With r²SCAN, we obtain for Ga₂YbGe₃ (Cmc2₁) an absorption of a small sphere in water (400 to 700 nm) of 6.1 μm²/μm³ and an absorption of a small sphere in water (700 to 1350 nm) of 2.9 μm²/μm³.

With r2SCAN shifted to the HSE06 gap, we obtain for K5Li2EuF10 (Pnma) an onset of direct absorption at 1 per μm of 6.22 eV, a calculated onset above band gap of 1.12 eV, an onset of direct absorption at 10 per μm of 11.33 eV, a direct absorption at 589 nm of 0.00 per μm and an efficiency of an ideal solar cell 0.5 μm thick by direct absorption of 0.0 %.

With AMSET without the carriers' screening of phonons (r2SCAN's bands fitted to HSE06's, with spin-orbit coupling), we obtain for Zr₂N₂Se (P6₃/mmc) a mobility of holes at 600 K by AMSET of 29 cm²/(V s), a peak power factor with holes at 600 K by AMSET of 8.7 μW/(cm K²), a Seebeck coefficient with 10¹⁹ holes per cm³ at 600 K by AMSET of 336 μV/K, a peak figure of merit with holes at 600 K for an assumed lattice of 0.40, a mobility of holes at 600 K by AMSET along the second-best axis of 31 cm²/(V s) and a rate at which polar phonons scatter holes in the pure crystal at 600 K of 97.3 per ps.

Calculations on In₂Rh (Fm3̄m) with LDA (remark: without LO-TO splitting) yield a highest zone-center phonon of 174 cm-1.

Calculations on Be₈BC₃ (Pm3̄m) with r²SCAN yield a density of 2.34 g/cm³, an energy above competing phases of 77 meV/atom, a cohesive energy of 5.10 eV/atom and a states at Fermi level of 0.15 per eV per atom.

Calculations on Cu₂YLaO₂S₂ (P4mm) with r²SCAN (remark: signs depend on the cell's orientation) yield a piezoelectric stress coefficient (e15) of -1.03 C/m², a piezoelectric stress coefficient (e31) of -0.39 C/m² and a piezoelectric stress coefficient (e33) of -0.02 C/m².

With r²SCAN, we obtain for Ga₄MgCa₅ (P4/mmm) a mean Bader basin volume (Ca) of 15.5 Å³, a mean Bader basin volume (Mg) of 38.3 Å³ and a mean Bader basin volume (Ga) of 35.0 Å³.

With r²SCAN, we obtain for CuEu₂KS₆ (Fddd) a shear modulus of 14.3 GPa, a Young's modulus of 36.1 GPa, a Poisson ratio of 0.27, a density of 4.12 g/cm³, a hydrostatic bulk modulus of 25.3 GPa and a universal anisotropy index of 1.5.

Calculations on a Ti atom occupying an In lattice site adjacent to the In vacancy (Ti_In–V_In) in bixbyite In₂O₃ with r²SCAN yield a metastable transition level above valence band (0/-1) of 0.97 eV and a metastable transition level above valence band (-1/-2) of 0.91 eV.

With PET-OMAD-S (machine-learned potential), we obtain for AuCaAs (P6̄2m) a lowest optical phonon at the zone centre (negative if imaginary) of 46.75 cm⁻¹.

Calculations on Re₄GdSi₂ (Pnnm) with r²SCAN yield a states at Fermi level with spin-orbit coupling of 0.38 per eV per atom.

Calculations on conduction electrons in stannite SnZnCu₂S₄ with r2SCAN + spin-orbit coupling (remark: The undoped crystal's own electrons and holes change the coefficient by 10 μV/K or more up to 10¹⁸ per cm³ at 600 K and up to 10¹⁹ at 900 K, and the second set's often at heavier doping and lower temperature too. Those values hang on the gap, and on giving electrons and holes the same relaxation time. r2SCAN usually makes a gap too narrow. HSE06 gives these bands a gap of 1.16 eV) yield a Seebeck coefficient at 600 K (doping 1e+18 per cm³) of -228 μV/K, a Seebeck coefficient at 600 K (doping 1e+19 per cm³) of -158 μV/K and a Seebeck coefficient at 600 K (doping 1e+20 per cm³) of -92 μV/K.

With HISS, we obtain for Ag6Al (C2/m) a volume of 17.3 Å³/atom.

With r²SCAN, we obtain for CoMnHf₂ (Fm3̄m) a mean Bader charge (Hf) of 1.24 e, a mean Bader charge (Mn) of -1.15 e and a mean Bader charge (Co) of -1.32 e.

With r2SCAN+U, we obtain for the Ni 2p3/2 level in CdI2-type NiO₂ a binding energy from the valence band top of 857.59 eV.

Calculations on the tetragonal AgInS₂ (110)/tetragonal CdGeAs₂ (110) interface with r2SCAN+rVV10 yield a work of separation of 1.25 J/m², a shortest distance across of 2.31 Å and an interface dipole of 0.36 eV.

Calculations on PdB₂S₄O₁₆ (P1̄) with r2SCAN+rVV10 and r2SCAN yield an electron Frohlich coupling of 10.7, a hole Frohlich coupling of 7.91 and a mean longitudinal polar phonon of 100 meV.

With r²SCAN, we obtain for SnPt₄Sr₂Ge₃ (P4̄m2) a mean Bader charge (Sr) of 1.44 e, a mean Bader charge (Pt) of -1.09 e, a mean Bader charge (Sn) of 0.60 e and a mean Bader charge (Ge) of 0.29 e.

Calculations on HgZn5S5Se (P3m1) with PBEsol yield an elastic constant C13 of 45.67 GPa, an elastic constant C33 of 136.6 GPa, an elastic constant C44 of 24.73 GPa, a Poisson's ratio (Hill average) of 0.322, a longitudinal speed of sound in a polycrystal of 4.636 km/s and a transverse speed of sound in a polycrystal of 2.374 km/s.

With r²SCAN, we obtain for HfBaSi₃O₉ (P6̄c2) a formation energy of -3.31 eV/atom.

Calculations on Rh₄ZrHfMg₂ (P4/mmm) with r²SCAN yield a nearest neighbours (Hf–Rh) of 2.74 Å, a nearest neighbours (Mg–Rh) of 2.74 Å and a nearest neighbours (Zr–Rh) of 2.76 Å.

Calculations on zinc-blende BP (F-43m) with MS2 yield an isotropic shear modulus of 178 GPa, an isotropic Young's modulus of 399 GPa, an isotropic Poisson's ratio of 0.123, an elastic constant C11 of 370 GPa, an elastic constant C12 of 79.9 GPa and an elastic constant C13 of 79.9 GPa. In experiments on it, the shear modulus is 136 GPa, the Young's modulus is 324 GPa, the Poisson's ratio is 0.19, the C11 is 354 GPa (single crystal, picosecond interferometry at room temperature) and the C12 is 83 GPa (single crystal, picosecond interferometry at room temperature).

With r²SCAN, we obtain for Pt₂EuSi₂ (P4/nmm) a bulk modulus of 140 GPa.

With r2SCAN with HSE06 band edges, we obtain for a Nb atom occupying a Ti lattice site (Nb_Ti) in TiSc₂CaO₆ (R3) (remark: further charges may be stable) a zero phonon line (hole capture at charge 0) of 4.25 eV, a relaxation energy (hole capture at charge 0) of 0.92 eV, a mean phonon energy (hole capture at charge 0) of 77 meV, a lower bound on the Huang Rhys factor (hole capture at charge 0) of 11.9, a classical barrier to nonradiative capture (hole capture at charge 0) of 3.02 eV and an emission peak if radiative (hole capture at charge 0) of 3.33 eV.

With r²SCAN, we obtain for VZn (P4/mmm) a magnetic moment of 0.00 μB/atom.

Calculations on a neutral lattice vacancy (V_Hf) in bcc Hf (in the hafnium-rich limit) with r²SCAN yield a formation energy of -1.33 eV. Measurements on Hf (α (hcp), P63/mmc) find a vacancy formation energy of 2.45 eV.

Calculations on Nb₉Te₈ (P1) with r²SCAN yield an elastic constant (C11) of 74.9 GPa, an elastic constant (C13) of 33.7 GPa, an elastic constant (C22) of 132 GPa and an elastic constant (C33) of 112 GPa.

Calculations on ZnMg₃O₄ (C2/m) (pressure: 4.5 GPa) with r²SCAN yield a volume of 9.1 Å³/atom.

Calculations on K4ZnPu3O12 (Im-3m) with r2SCAN+U yield an electrons per atom (filled shells, Pu 5f) of 4.7, a band centre from the valence band top (filled shells, Pu 5f) of -2.03 eV, an electrons per atom (filled shells, O 2p) of 4.6 and a band centre from the valence band top (filled shells, O 2p) of -2.55 eV.

With HSE06+D3(BJ), we obtain for CH₄As₂Te (P2₁/c) a formation energy of 0.58 eV/atom.

With PBEsol, we obtain for LaTiSc₂O₆ (R3) a formation energy of -3.37 eV/atom.

Calculations on V₂Ca₂SrO₈ (C2/m) with vdW-DF3-opt2 yield a hole mass (harmonic mean over directions) of 2.748 m_e.